Computed values

rhombohedral zinc tin diarsenide in R3m, #160
functional: PBEsol
minimum optical phonon frequency ω<sub>min</sub> at the Γ point (imaginary modes negative): 44.51 1/cm
lattice thermal conductivity (κ<sub>xx</sub> + κ<sub>yy</sub> + κ<sub>zz</sub>)/3 at room temperature: 13.19 W/(m K)
phonon thermal conductivity κ<sub>ph</sub> in the plane normal to c at room temperature: 15.38 W/(m K)
c-axis component of the lattice thermal conductivity tensor at room temperature: 8.808 W/(m K)
lattice thermal conductivity (κ<sub>xx</sub> + κ<sub>yy</sub> + κ<sub>zz</sub>)/3 at room temperature with one isotope per element: 13.53 W/(m K)
experimental value: ZnSnAs2 (I-42d): thermal conductivity = 5.6 W/(m K) (polycrystal, 300 K, flash thermal diffusivity); ZnSnAs2 (chalcopyrite, I-42d): thermal conductivity = 15 W/(m K) (300 K)

tetragonal V-Pt-Ga compound V<sub>2</sub>PtGa in P4/mmm, #123
functional: r2SCAN
B<sub>0</sub>: 166 GPa

Na3OCl in Pm-3m, Cl vacancy
functional: r2SCAN with HSE06 band edges
unpaired-spin count for q = +1: 0.00
unpaired-spin count for q = 0: 1
unpaired-spin count for q = -1: 0.00

trigonal Br1 Cr1 Po1 in P3m1, #156
functional: HSE06
calculated monolayer band gap: 0.63 eV